hexagonal TaSe2 (space group P6_3mc) by r2SCAN+rVV10 → free-carrier plasma energy without interband screening 4.28 eV, smallest principal Drude plasma energy ħω_p 1.55 eV, lowest bulk plasmon energy 20.86 eV, Q_LSP (−ε′/ε″) at 633 nm 0.14, solar absorptivity of the opaque material 54 % [experiment: TaSe2 (P63/mmc): plasma energy 0.746 eV (along c, from the spectral weight below 2,000 cm⁻¹, by infrared reflectivity, on a single crystal)]
tetragonal MoNiPdPt (space group P4mm) by r2SCAN → free-carrier plasma energy without interband screening 6.21 eV, smallest principal Drude plasma energy ħω_p 4.73 eV, lowest bulk plasmon energy 20.89 eV, Q_LSP (−ε′/ε″) at 633 nm 0.31, solar absorptivity of the opaque material 29 %, visible transmittance T_vis at a film thickness of 10 nm 13 %
rhombohedral Sc4RhPt2Ag (space group R-3m) by r2SCAN → free-carrier plasma energy without interband screening 4.76 eV, smallest principal Drude plasma energy ħω_p 4.58 eV, lowest bulk plasmon energy 11.68 eV, Q_LSP (−ε′/ε″) at 633 nm 0.53, solar absorptivity of the opaque material 38 %, visible transmittance T_vis at a film thickness of 10 nm 49 %
tetragonal CaNb2Ru3 (space group P4/mmm) by r2SCAN → free-carrier plasma energy without interband screening 2.45 eV, lowest bulk plasmon energy 11.11 eV, solar absorptivity of the opaque material 42 %, visible transmittance T_vis at a film thickness of 10 nm 16 %, hyperbolic window width 0.00 eV, ⟨ε_2^inter⟩ (800–2500 nm) 41